Computed values

Task: estimate the a hybrid's calculation of manganese's light (HSE06 ΔSCF on r²SCAN+U's structure, scaled to measurement) result for MgAl2O4 spinel (Fd-3m).
Answer: energy of Mn²⁺'s emission 2.39 eV